Simulation summary

Mn8ScTi3 (Cm, No. 8)
functional: r²SCAN
modulus of rigidity (G): 78 GPa
Young modulus: 173 GPa

Cs4AgAuF (P21/m)
functional: r²SCAN
Cs 5p electron count per atom (filled states): 6.0
Cs 5p-band center vs. EF (occupied states): -10.78 eV
Ag 4d electron count per atom (filled states): 10
Ag 4d-band center vs. EF (occupied states): -4.64 eV
Au 5d electron count per atom (filled states): 10
Au 5d-band center vs. EF (occupied states): -4.22 eV

LaFeIrSi2 (I-4m2)
functional: r²SCAN
modulus of rigidity (G): 71.6 GPa
Young modulus: 179 GPa
Poisson's coefficient ν: 0.25
ρ: 8.53 g/cc
incompressibility K: 115 GPa
universal anisotropic index: 0.50

Hf2O6Zr (11-3) surface (P21/c, No. 14), against: InP
functional: HSE06, as a correction to r2SCAN
E_vac − E_VBM (HSE06): 7.89 eV
surface EA (HSE06): 2.45 eV

MgSe2Zn (Pmn21, No. 31), Se on the Zn site (SeZn)
functional: HSE06
remark: further charges may be stable
E(+/2+) - E_VBM: 0.29 eV
E_CBM - E(+/2+): 2.72 eV
E(0/+) - E_VBM: 0.66 eV
E_CBM - E(0/+): 2.35 eV
E(2-/0) - E_VBM: 2.01 eV
E_CBM - E(2-/0): 1.00 eV

carbon dioxide-III
functional: HSE06+D3
maximum first-shell bond length around carbon: 1.162 Å

B2Rh5Y3 (P4/mbm, No. 127)
functional: r²SCAN
first-neighbor distance r(Rh–B): 2.22 Å
first-neighbor distance r(Y–B): 2.85 Å
first-neighbor distance r(Y–Rh): 2.88 Å

α-nickel(II) sulfide (P63/mmc, No. 194)
functional: r2SCAN0
elastic stiffness c33: 197 GPa
elastic stiffness c44: 45.1 GPa
elastic stiffness c66: 58.1 GPa

Al2O14P4Sr (P-1, No. 2), conduction electrons
functional: HSE06+SOC
peak thermoelectric power factor per relaxation time at 300 K: 3.2 ×10¹⁰ W/(m K² s)
peak thermoelectric power factor per relaxation time at 600 K: 8.7 ×10¹⁰ W/(m K² s)
peak thermoelectric power factor per relaxation time at 900 K: 15 ×10¹⁰ W/(m K² s)

NiTa2O6 (P42/mnm)
functional: r2SCAN+U
effective mass of electrons: 2.00 m0

AgGa4La2Zn3 (P-4m2, No. 115)
functional: r²SCAN
DOS at EF: 0.34 per eV per atom

lanthanum disilicate (La2Si2O7) (Pnma, No. 62)
functional: HSE06
cell volume per atom: 14.7 Å³ per atom
experiment: La2Si2O7 (P-1): volume 13.17 Å³/atom (diffraction)

BrIrTe (P3m1, No. 156)
functional: r2SCAN+rVV10
directionally averaged hole effective mass (harmonic mean): 0.930 m0

Ag2BGaS4 (I-4, No. 82)
functional: r2SCAN+rVV10 with the gap of HSE06, with independent particles
max. principal RI (λ = 1550 nm): 2.56

TiGeTe4 (Cmc21)
functional: r2SCAN+rVV10 shifted to the HSE06 gap
calculated onset–gap separation (E_onset − E_gap): 0.26 eV
threshold energy for direct absorption of 10 per micrometer: 1.37 eV
direct contribution to the absorption coefficient at 589 nm: 24 per μm
maximum theoretical PV efficiency for a 0.5-micrometer-thick absorber (direct absorption only): 20.7 %

Br3CdIn (Pnma, No. 62)
functional: r2SCAN+rVV10
mean energy of the filled bromine 4p states measured from the valence band edge: -2.72 eV

S5Sm2Sn (Pbam, No. 55), at 600 K
functional: r²SCAN
lattice thermal conductivity: 1.8 W/mK
isotope-pure lattice thermal conductivity (LTC): 1.8 W/mK
lattice contribution to the thermal conductivity with 100 nm grains: 1.5 W/mK
phonon thermal diffusivity Dph: 0.93 mm²/s
CV per unit volume: 1.88 MJ/(m³ K)
heat-capacity-weighted anharmonic linewidth-to-frequency ratio in percent: 4.0

MgGa3 (Pm-3m)
functional: HISS+SOC
cell volume per atom: 17.9 Å³ per atom

rhodium(III) bromide (RhBr3) (C2/m, No. 12), 2D sheet, 4 layers
functional: r2SCAN+D3(BJ)
CBM depth below vacuum: 4.81 eV

F7SmSn (P21/c, No. 14), at 600 K
functional: r²SCAN
κL along a: 1.3 W/mK
lattice thermal conductivity along [010]: 1.3 W/mK
κph ∥ c: 1.4 W/mK

YCuOTe (P4/nmm)
functional: r²SCAN
remark: without LO-TO splitting
ω_max(Γ): 490 cm^-1

HgP2 (P63/mmc)
functional: r2SCAN+rVV10
phosphorus electric field gradient (Vzz): -5.80 ×10²¹ V/m²
EFG asymmetry parameter η at the P site: 0.00

AuBaGe2 (Cmcm, No. 63)
functional: r²SCAN
bulk modulus B: 62 GPa

IrCoNi2Si8 (R-3m), at 6 GPa
functional: BEEF-vdW
calculated VBM–CBM gap: 0.00 eV